Computed values

| crystal | symmetry | case | expt. | functional | remark | result |
|---|---|---|---|---|---|---|
| orthorhombic La-Fe-Ir compound La2FeIr2 | Immm, orthorhombic | - | - | DFT (r2SCAN) | - | plasma frequency 3.03 eV; rms Fermi velocity 3.38 ×10⁵ m/s; resistivity times mean free path 20.2 ×10⁻¹⁶ Ω m²; lowest plasma frequency 2.69 eV; highest plasma frequency 3.43 eV; resistivity times mean free path along best axis 16.2 ×10⁻¹⁶ Ω m² |
| CsRbFeF6 | I-4m2 | - | - | r2SCAN+U | - | electron density of states mass 2.5 m_e; effective density of conduction states at 300 K 9.9e+19 per cm³; distance to the conduction bottom of the other spin 1.82 eV; hole mass 13 m_e; hole density of states mass 10 m_e; effective density of valence states at 300 K 8e+20 per cm³ |
| SrGdCuSe3 | Pnma | - | - | r2SCAN+rVV10 | - | quadrupole coupling size (Gd) 40.5 MHz; highest NQR line (Gd) 21.0 MHz; field gradient Vzz (Cu) -1.00 ×10²¹ V/m²; field gradient's asymmetry (Cu) 0.64; quadrupole coupling size (Cu) 5.30 MHz; highest NQR line (Cu) 2.82 MHz |
| cubic strontium difluoride | Fm-3m, cubic | - | C44 = 31.3 GPa (CaF2 type, single crystal, 298 K) | BLYP | - | elastic constant C33 113 GPa; elastic constant C44 27.1 GPa; elastic constant C66 27.1 GPa |
| orthorhombic tritantalum pentanitride | - | - | density = 9.85 g/cm³ | r2SCANh | - | computed least direct gap 2.46 eV; density 10.00 g/cm³; energy above competing phases -122 meV/atom |
| monoclinic C13H12F2N2O4 | Pc, monoclinic | - | - | r2SCAN+rVV10 | - | electron mass (at 5° from a) 2.6 m_e; electron mass (at 5° from the normal to the ab plane) 6.0 m_e |
| tetragonal yttrium orthoniobate | I4_1/amd, tetragonal | - | YNbO4 (β-fergusonite, C2/c): density = 5.57 g/cm³ (calculated from cell) | DFT (r2SCAN) | - | density 4.669 g/cm³; mean distance to the nearest neighbour 1.916 Å; lattice constant a 7.244 Å; lattice constant c 6.664 Å; mean distance from Nb to its 4 nearest neighbours 1.843 Å |
| cubic NiMn5S8 (nickel manganese sulfide) | F-43m, cubic | - | - | DFT (r2SCAN) | - | permittivity at 633 nm (ε1) 6.3; permittivity at 633 nm (ε2) 6.8 |
| rhombohedral Pd-Zn-In compound Pd2ZnIn4 | R-3m, rhombohedral | - | - | DFT (r2SCAN) | - | wavelength (dip in reflectance) 540 nm; reflectance (dip in reflectance) 70 % |
| orthorhombic LiB6C | Amm2, orthorhombic | - | - | r2SCAN + spin-orbit coupling | - | undoped Seebeck coefficient (900 K) -288 μV/K |
| GeSi2C3 | P3m1 | - | - | r2SCAN-L | - | formation energy -0.1 eV/atom |
| tetragonal ZrRhCuSi2 (zirconium rhodium copper silicide) | I-4m2, tetragonal | - | - | DFT (r2SCAN) | - | bulk modulus 179 GPa |
| monoclinic Ba3MnSb2O9 | C2/c, monoclinic | - | - | r2SCAN+U | - | electron mass (at 12° from c) 0.37 m_e; electron mass (along b) 0.42 m_e; electron mass (at 12° from the normal to the bc plane) 0.43 m_e |
| Cr2O3 | Immm | - | Cr2O3 (R-3c): ordered moment = 2.48 μB (for Cr, by spherical neutron polarimetry) | PBEsol+SOC | not the ground state | largest spin moment on one atom 2.824 μB; largest orbital moment on one atom, in size 0.034 μB |
| RbLiZnTe2 | P3m1 | - | - | SevenNet-l3i5 (machine-learned potential) | without LO-TO splitting | highest zone-center phonon 297 cm-1 |
| orthorhombic Ti2GaGe3 (titanium gallium germanide) | C222, orthorhombic | - | - | DFT (r2SCAN) | - | shear modulus 82 GPa; Young's modulus 200 GPa |
| tetragonal Ta2FeB2 (tantalum iron boride) | P4/mbm, tetragonal | point defect Ga_B, 1/12 substitution | - | DFT (r2SCAN) | - | density of states within about 0.4 eV of the Fermi level 0.333 states/eV per atom; spin polarisation near the Fermi level 15.14 %; net spin moment of the cell 12.27 μB; largest spin moment on one atom 2.183 μB |
| half-Heusler HfCoSb | F-43m | - | - | r2SCAN shifted to the HSE06 gap | - | direct absorption at 589 nm 0.00 per μm; efficiency of an ideal solar cell 0.5 μm thick by direct absorption 6.5 % |
| tetragonal La-Cu-Zn compound La5Cu2Zn | I4/mcm, tetragonal | - | - | DFT (r2SCAN) | - | bulk modulus 39 GPa |
| PdGa5 | P21/m | - | - | DFT (r2SCAN) | - | mean Bader charge (Pd) -0.88 e; mean Bader charge (Ga) 0.18 e |
| monoclinic dibismuth triselenide | P2_1/m, monoclinic | - | - | r2SCAN+rVV10 | - | elastic constant (C46) 7.8 GPa |
| monoclinic C8H10N2O3 | Cc, monoclinic | - | - | r2SCAN+rVV10 | - | electron mass (at 7° from the normal to the bc plane) 2.2 m_e; electron mass (along b) 5.9 m_e; electron mass (at 7° from c) 17 m_e |
| orthorhombic disilicon dinitride oxide | Cmc2_1, orthorhombic | nearest-neighbor F_O–P_Si pair | - | hybrid DFT (HSE06) | - | binding energy (positive if they attract) (Fermi level at the valence band's top) -1.30 eV; binding energy (positive if they attract) (Fermi level at mid-gap) 1.02 eV |
| monoclinic NaSr4Y(BO3)4 | P2/m, monoclinic | - | - | r2SCAN+U, at the ground state's structure | - | estimated depth of Ce³⁺'s 5d level below the conduction band 0.97 eV |